First-principles data

Pt2Si on ZnO(000-1) was studied in r2SCAN with HSE06 band edges (remark: this method failed its lab check), where its n-SBH equals 1.16 eV and its p-SBH equals 1.34 eV.

NaHoP2O7 in P21/c was studied in r2SCAN shifted to the HSE06 gap, where its refractive index in the long-wavelength limit equals 1.57, its ε_∞ equals 2.48, its real refractive index (589 nm) equals 1.59, its static electronic birefringence equals 0.007, its birefringence (λ = 589 nm) equals 0.008 and its Abbe coefficient equals 75.

Within DFT (PBEsol), strontium pyrovanadate in C2/m, monoclinic is found to have an atomic volume of 16.2 A^3/atom. Measurements on Sr2V2O7 (P41) find a volume of 14.50 Å³/atom (diffraction).

ZnFeRhO4 in Imma, orthorhombic was studied in r2SCAN+U, where its RMS atomic displacement (Zn, a axis, 298 K) equals 0.075 Å, its square root of the b-axis mean-square displacement of Zn at 298 K equals 0.073 Å, its square root of the c-axis mean-square displacement (MSD) of Zn at 298 K equals 0.076 Å, its RMS atomic displacement (Fe, a axis, 298 K) equals 0.065 Å, its square root of the b-axis mean-square displacement of Fe at 298 K equals 0.076 Å and its square root of the c-axis mean-square displacement (MSD) of Fe at 298 K equals 0.073 Å.

Within r2SCAN+rVV10, Cs4Cu2BiAs in Amm2, orthorhombic is found to have a Cu-site V_zz of -8.16 ×10²¹ V/m², a quadrupole asymmetry parameter for copper of 0.17, a magnitude of C_Q(Cu) of 43.4 MHz, a highest-frequency Cu NQR line of 21.8 MHz, a Bi-site V_zz of -9.98 ×10²¹ V/m² and a quadrupole asymmetry parameter for bismuth of 0.48.

K3BiPu2Te6 in C2/m, monoclinic was studied in r2SCAN+rVV10, where its electron effective mass m* equals 13.00 m_e.

TaCr3Pt12 in P4/mmm, tetragonal was studied in r2SCAN meta-GGA (remark: metallic, and in good metals electrons carry most of the heat), where its B/G ratio equals 2.55, its v_l equals 4.50 km s⁻¹, its shear wave velocity equals 2.28 km s⁻¹, its average speed of sound equals 2.56 km s⁻¹, its Debye temperature T_D equals 309 K and its theoretical minimum κ_L equals 0.83 W m-1 K-1.

Within HSE06 + SOC, electrons as charge carriers in RbCu3S2 in C2/m, monoclinic is found to have a Seebeck coefficient α for a doping density of 1e+18/cm³ at 900 K of -486 μV/K, a Seebeck coefficient α for a doping density of 1e+19/cm³ at 900 K of -292 μV/K and a Seebeck coefficient α for a doping density of 1e+20/cm³ at 900 K of -128 μV/K.